First-principles data

| crystal | symmetry | system | theory | remark | estimated energy of Ce³⁺'s lowest 4f-5d absorption [eV] |
|---|---|---|---|---|---|
| Cl$_4$La$_2$O | P2$_1$/m, no. 11 | - | r2SCAN+U ΔSCF, scaled to measurement | - | 3.39 |
| AlGd$_3$Mg$_2$O$_{12}$Si$_2$ | I4$_1$/acd, no. 142 | - | r2SCAN+U ΔSCF, scaled to measurement | - | 2.15 |
| AlBaGeLiMgN$_4$ | I$\bar{4}$, no. 82 | site: Ba1 | r2SCAN+U ΔSCF, scaled to measurement | - | 2.10 |
| C2AS | P2$_1$2$_1$2$_1$, no. 19 | - | r2SCAN+U ΔSCF, scaled to measurement | - | 3.48 |
| ordered K$_{1.2}$Li$_{0.8}$BaMgH$_6$ | I$\bar{4}$, no. 82 | - | r2SCAN+U ΔSCF, scaled to measurement | in a strongly distorted host | 1.84 |
| Ca$_2$N$_8$Si$_5$ | Cc, no. 9 | - | r2SCAN+U ΔSCF, scaled to measurement | - | 3.02 |
| BaCN$_{13}$Si$_8$Y$_3$ | P3, no. 143 | - | r2SCAN+U ΔSCF, scaled to measurement | - | 2.24 |
| Ba2Sr4AlSiO9F | I-4 | - | r2SCAN+U ΔSCF, scaled to measurement | - | 3.16 |
| K3GdSc2O6 | C2/m | - | PBEsol ΔSCF, scaled to measurement | - | 2.14 |
| β-dicalcium silicate | P2$_1$/c, no. 14 | - | PBEsol ΔSCF, scaled to measurement | - | 3.39 |
| Sr2AlSi2O6N | P-421m | - | r2SCAN+U ΔSCF, scaled to measurement | - | 3.74 |